Computed values

DFT (r2SCAN) gives SmMnSbO (space group P4/nmm) a volume of 20.4 Å³ per atom.
r²SCAN+rVV10 gives LiGdGe30Te24Se8 (space group Cm) a volume of 26.5 Å³ per atom.
Measurements on LaF3 (P63/mmc) find a volume of 13.70 Å³/atom (diffraction). DFT (PBEsol) gives LaF3 (space group P63/mmc) a volume of 13.5 Å³ per atom.
PET-OMat-S (machine-learned potential) predicts that Pd<sub>3</sub>Pt<sub>2</sub>AuIn<sub>6</sub> (space group Immm) has a volume of 18.6 Å³ per atom.
As measured, USb (Fm-3m) has a volume of 29.45 Å³/atom (diffraction). DFT (r2SCAN) gives USb (space group Fm-3m) a volume of 32.3 Å³ per atom.
r²SCAN+rVV10 gives Si<sub>16</sub>O<sub>31</sub> (space group C2) a volume of 14.6 Å³ per atom.
hybrid DFT (HSE06) gives Pd<sub>4</sub>Ag<sub>3</sub>Al (space group I4/mmm) a volume of 15.7 Å³ per atom.
DFT (PBEsol) gives WTiGe<sub>2</sub> (space group P-6m2) a volume of 15.5 Å³ per atom.
r²SCAN+rVV10 predicts that ScPoBr (space group Pmmn) has a volume of 31.7 Å³ per atom.
MACE-MPA-0 (machine-learned potential) gives SrWF6 (space group R-3m) a volume of 14.6 Å³ per atom.
hybrid DFT (HSE06) gives In<sub>3</sub>Al<sub>2</sub>PSb<sub>4</sub> (space group C2) (biaxial ε<sub>∥</sub> = +1.5%, (001) plane) a volume of 31.0 Å³ per atom.
DFT (PBEsol) predicts that the chromium iron gold nitride CrFe₂AuN (space group P4/mmm) has a volume of 11.3 Å³ per atom.
EAM (force field) predicts that WMo<sub>8</sub> (space group I4/mmm) (biaxial ε<sub>∥</sub> = +3.6%, (100) plane) has a volume of 16.4 Å³ per atom.
DFT (PBEsol) gives IrCuAl<sub>2</sub> (space group P4/mmm) a volume of 13.1 Å³ per atom.
r²SCAN+rVV10 gives ZnSiP (space group Cm) a volume of 18.8 Å³ per atom.
r²SCAN+rVV10 gives CsLiIn<sub>2</sub>Br<sub>8</sub> (space group R32) a volume of 33.7 Å³ per atom.
DFT (r2SCAN) predicts that MoPt<sub>5</sub>Zn<sub>4</sub> (space group P4/mmm) has a volume of 14.4 Å³ per atom.
DFT (PBEsol) predicts that MnCoPt<sub>2</sub>Ni<sub>2</sub> (space group P2) has a volume of 12.3 Å³ per atom.
mBEEF gives ditantalum silicide (space group P-3m1) (biaxial ε<sub>∥</sub> = -2%, (10-10) plane) a volume of 16.8 Å³ per atom.
DFT (r2SCAN) gives Li3PaTi4O12 (space group Im-3) a volume of 10.1 Å³ per atom.
MS-PBEl predicts that V<sub>4</sub>N (space group Pm-3m) has a volume of 12.1 Å³ per atom.
DFT (r2SCAN) predicts that TiRh<sub>4</sub>SnBi<sub>2</sub> (space group I4/mmm) has a volume of 17.9 Å³ per atom.
DFT (r2SCAN) predicts that LiPbNp2O8 (space group C2/m) has a volume of 14.9 Å³ per atom.
r²SCAN+rVV10 predicts that Rb<sub>2</sub>Tl<sub>2</sub>Se<sub>2</sub>S (space group C2/m) has a volume of 34.3 Å³ per atom.